Measured properties

When ZnSb2O6 (P42/mnm, Z = 2, diffraction) is measured, the unit-cell volume is 200.7 Å³.
When ErCrO4 (I41/amd, 24 atoms per cell, diffraction) is measured, the unit-cell volume is 309.3 Å³.
Researchers measured C5H4I2N2 (P-1, Z = 2, 100 K, diffraction) and found that its unit-cell volume is 409 Å³.
When SmCuSeF (P4/nmm, Z = 2, diffraction) is measured, the unit-cell volume is 145.1 Å³.
Researchers measured LaBr3 (P63/m, 8 atoms per cell) and found that its unit-cell volume is 248.8 Å³.
When EuAuAs (Ni2In type, P63/mmc, Z = 2, powder, X-ray diffraction) is measured, the unit-cell volume is 141.8 Å³.
Researchers measured Y2O3 (Ia-3, 80 atoms per cell, 298 K, diffraction) and found that its unit-cell volume is 1206 Å³.
When GeO2 (rutile, P42/mnm, Z = 2) is measured, the unit-cell volume is 55.06 Å³.
When Cs3Ho2Br9 (R-3c, hexagonal axes, 84 atoms per cell, diffraction) is measured, the unit-cell volume is 2998 Å³.
When CrAl2S4 (spinel, Fd-3m, Z = 8) is measured, the unit-cell volume is 974.4 Å³.
Researchers measured Cu4O3 (I41/amd, Z = 4) and found that its unit-cell volume is 338.4 Å³.
When YbAl2 (MgCu2 type (C15), Fd-3m, 24 atoms per cell) is measured, the unit-cell volume is 489.3 Å³.
When Ag (Fm-3m, 4 atoms per cell, 99.999% purity) is measured, the unit-cell volume is 68.22 Å³.
When La5Si4 (P41212, Z = 4, diffraction) is measured, the unit-cell volume is 1000 Å³.
When Li15Si4 (I-43d, 76 atoms per cell, 298 K, diffraction) is measured, the unit-cell volume is 1221 Å³.
Researchers measured BaZn2Si2 (I4/mmm, 10 atoms per cell) and found that its unit-cell volume is 206.5 Å³.